First-principles data

* CdI2-type CoBr2: r²SCAN+D4 local spin moment on Co 2.58 Bohr magnetons; vs expt.: ordered moment 2.8 μB (hexagonal, for Co, neutron diffraction)
* Co3Sn2S2 (R-3m): revPBE+D3 local spin moment on Co 0.35 Bohr magnetons; vs expt.: ordered moment 0.3 μB (rhombohedral shandite, for Co, earlier transport measurements as cited)
* cobalt gallium oxide (CoGa2O4) (Imma, No. 74): rVV10 local spin moment on Co 2.42 Bohr magnetons
* copper cobalt tin sulfide (Cu2CoSnS4) (I-42m, No. 121): r²SCAN+D3 local spin moment on Co 2.21 Bohr magnetons